Zn2Fe3O6 (C2/m, monoclinic) was studied in r²SCAN+U, where its V/N equals 11 Å³/atom.

TiMnGa (P63/mmc) was studied in DFT-PBE, where its formation energy equals -0.3 eV/atom.

Within rev-vdW-DF2, CsNaBaO2 (P-3m1, trigonal) is found to have a net magnetization of 0.0 μB/atom.

W3Mo (P4/mmm, tetragonal) was studied in DFT-PBE, where its N(E) within ~0.2 eV of EF equals 0.522 states/eV per atom.

Within r²SCAN+rVV10, Li4H3Cl (Pm-3m, cubic) is found to have a calculated energy band gap of 4.7 eV.

BiThTe2 (P-3m1) was studied in r²SCAN+rVV10, where its density ρ equals 7.39 g cm⁻³, its energy above the convex hull of competing phases equals 88 meV atom⁻¹, its cohesive energy Ec equals 4.46 eV/atom and its DOS(EF) equals 0.18 per eV per atom.

Within DFT-r2SCAN, EuGa2H2 (P-3m1, trigonal) is found to have a formation energy of -0.5 eV/atom.

KInSbH (P3m1, trigonal) was studied in DFT-r2SCAN, where its net magnetization equals 0.0 μB/atom.

Pt2IrAg (C2/m) was studied in SevenNet-l3i5 (machine-learned potential), where its Hill-averaged shear modulus GH equals 47.27 GPa, its Hill Young's modulus EH equals 129.8 GPa, its Poisson's ratio (Voigt–Reuss–Hill average) equals 0.373, its longitudinal sound velocity vl (polycrystalline) equals 3.599 km s⁻¹, its polycrystalline transverse sound velocity equals 1.619 km s⁻¹ and its Debye characteristic temperature from elastic data equals 216.2 K.

hcp magnesium (P63/mmc, hexagonal) (+1.5% biaxial strain in the (0001) plane) was studied in DFT-PBEsol (remark: doubtful), where its lowest optical phonon frequency at Γ (imaginary shown as negative) equals 129.7 cm-1.

Within GFN1-xTB (tight binding), rock-salt AgCl (Fm-3m) (-3% biaxial strain in the (110) plane) is found to have a V/N of 21 Å³/atom. When unstrained AgCl (Fm-3m) is measured, the volume is 21.33 Å³/atom (diffraction).

SrLu2PtO5 (P4/mbm, tetragonal) was studied in r²SCAN+rVV10, where its minimum optical phonon frequency at q = 0 equals -19 cm-1 and its ω_max(Γ) without LO-TO splitting equals 789 cm-1.

Be2C (Fm-3m) was studied in HSE06@PBE, where its calculated energy band gap equals 1.9 eV.

N/CH3-functionalized 3C-SiC(111) (C face, N:CH3 = 2:1, ε = +2%) was studied in DFT-HSE06, where its IE equals 5.58 eV and its electron affinity equals 3.48 eV.

KCuHgS2 (P21/m, monoclinic) was studied in DFT-r2SCAN, where its V/N equals 27 Å³/atom.

SnClF (Pnma) was studied in r²SCAN+rVV10, where its formation energy equals -1.9 eV/atom.